When Ni₂TiRuO₆ [R3] is calculated with DFT (r2SCAN), the D_calc is 6.01 g/cm^3, the energy above the convex hull of competing phases is 45 meV per atom, the cohesive energy Ec is 5.52 eV atom⁻¹ and the total DOS at the Fermi energy is 0.11 per eV per atom.
When LuPaO₄ [I4₁/amd] is calculated with DFT (r2SCAN) (remark: without LO-TO splitting), the highest-frequency Γ mode without LO–TO splitting is 674 1/cm.
When Rh₂NbIn [Fm3̄m] is calculated with DFT (r2SCAN), the largest atom-resolved magnetic moment is 0.40 μB, the μ_0M_s is 0.20 T, the magnitude of the spin polarization at the Fermi level is 10 % and the energy advantage of parallel spin alignment over the best alternative arrangement is 6 meV per magnetic atom.
When YNiP [I4₁md] is calculated with DFT (r2SCAN), the ΔHf is -1.33 eV atom⁻¹.
When Sn-doped HfO₂ (polar phase, isolated dopant, Δμ(O) = −3 eV) is calculated with hybrid DFT (HSE06) (remark: Fermi level 2 eV below the conduction edge), the defect formation energy (DFE) is 0.513 eV.
We ran DFT-PBEsol on M'-yttrium orthotantalate [P2/c] and found that its directionally averaged hole effective mass (harmonic mean) is 1.855 m_e.
We ran DFT (r2SCAN) on LiTaS2 [R3m] and found that its D_calc is 6.67 g/cm^3 and its cohesive energy Ec is 5.29 eV atom⁻¹.
When rock-salt YS [Fm-3m] is calculated with DFT-PBEsol, the mean free path of electrons at 300 K is 5.158 nm.
We ran DFT (r2SCAN) on spodiosite-type Ca₂(PO₄)Cl and found that its calculated direct band gap is 6.18 eV.
When Rb₄CaBr₆ [R3̄c] is calculated with r²SCAN+rVV10, the D_calc is 3.56 g/cm^3, the energy above the convex hull of competing phases is -9 meV per atom and the cohesive energy Ec is 3.41 eV atom⁻¹.
When PbSc₂Br₄Cl₄ [P2] is calculated with rev-vdW-DF2, the magnetization M is 0.00 μB/atom.
We ran r²SCAN+rVV10 on KCuCdTe₂ [I4̄m2] and found that its calculated direct band gap is 1.58 eV.
When CsSrI3 [Cmcm] is calculated with vdW-DF3-opt2, the magnetization M is 0.00 μB/atom.
We ran DFT (r2SCAN) on Ar₄K₂Te [P6̄m2] and found that its D_calc is 2.27 g/cm^3 and its cohesive energy Ec is 0.93 eV atom⁻¹.
We ran MACE-MPA-0 (machine-learned potential) on Ca2HfRuO6 [I4/m] and found that its volume per atom is 12.5 Å³/atom.
We ran DFT-PBEsol on BeZnS₂ [P3m1] (+2% strain applied along the [0001] axis) and found that its volume per atom is 16.8 Å³/atom.
When a sheet of 2H-TaS2 [P63/mmc] (2 layers) is calculated with DFT (LDA), the energy of cleavage is 0.23 J/m^2.
We ran PET-OMAD-S (machine-learned potential) on CuAuSn [I4/mmm] (remark: without LO-TO splitting) and found that its highest-frequency Γ mode without LO–TO splitting is 179 1/cm.
We ran r²SCAN+rVV10 on BiC₆F₃ [P1̄] and found that its volume per atom is 11.2 Å³/atom.
We ran PBE+D3(BJ) on SnSeTe [Pm] and found that its electronic density of states near the Fermi level (within about 0.4 eV) is 0.413 states/eV per atom.
When a sheet of RuNiCl6 (-0.5% biaxial strain in its plane) is calculated with MACE-MPA-0 (machine-learned potential), the strain energy Es is 0.292 meV per atom and the mean in-plane stress (σxx + σyy)/2 (negative in compression) is -0.238 N/m.
When CsKSe₃ [Cmc2₁] is calculated with r²SCAN+rVV10, the frequency of the lowest Γ-point optical mode is 38 1/cm and the highest Γ-point phonon frequency including LO–TO splitting is 258 1/cm.
When CaBeGe [P6̄m2] is calculated with DFT-PBEsol, the clean-limit coherence length is 1265 nm, the λ⟨ω²⟩ is 443 meV², the relative spread of the superconducting gap Δk across the Fermi surface is 97 %, the London magnetic penetration depth of the defect-free crystal is 64 nm and the logarithmic average phonon frequency ω_log is 21.6 meV.
When NbVCN [P3̄m1] is calculated with DFT (r2SCAN), the calculated band gap is 0.00 eV.
When V₃O₅F [Pm] is calculated with r²SCAN+U+rVV10 fit to orders, mean field, the TC^MFA (total-energy mapping) is 261 K.
When BaSi (Cmcm) is measured, the formation enthalpy is -100 kJ/mol (by Knudsen effusion). We ran DFT (r2SCAN) on barium monosilicide (BaSi) [Cmcm] and found that its ΔHf is -0.53 eV atom⁻¹.
We ran DFT (r2SCAN) on ordered Ta₀.₅Nb₀.₅W [P4/mmm] and found that its lowest optical phonon frequency at Γ (imaginary shown as negative) is 143.4 1/cm.
When WTeO₅ [P2₁] is calculated with DFT (r2SCAN), the maximum e31,f is 4.85 C/m2 and the maximum piezoelectric energy-harvesting FOM (e31,f)²/(ε_0ε_r) is 71.6 GPa.
We ran r²SCAN+D4 on MoBTe3 [P-3m1] and found that its DOS effective mass of electrons mde is 2.79 m_e, its minimum energy separation to the next conduction band for states near the CBM is 0.00 eV, its minimum directional electron effective mass is 0.60 m_e, its energy of the next band above the CBM at the same k-point, relative to the CBM is 0.00 eV, its density of states effective mass of holes mdh is 1.30 m_e and its smallest energy separation to the next band among states near the valence band maximum is 0.03 eV.
In experiments on unstrained TaB2 (P6/mmm), the volume is 8.81 Å³/atom (diffraction). When hexagonal tantalum diboride (-3.6% strain applied along the [112̄0] axis) is calculated with DFT (r2SCAN), the volume per atom is 9.0 Å³/atom.
Experiment gives BiI0.5Br0.5 (alloy, C2/m) a band gap of 0.1 eV (77 K, laser ARPES on cleaved). We ran hybrid DFT (HSE06) on ordered BiI₀.₅Br₀.₅ [C2/m] and found that its calculated direct band gap is 1.38 eV.
As measured, Mg0.5Zn0.5O (alloy) has a band gap of 4.5 eV (film). We ran HSE06@PBE on MgZnO2 [P-6m2] (-1% biaxial strain in the (0001) plane) and found that its calculated band gap is 3.11 eV.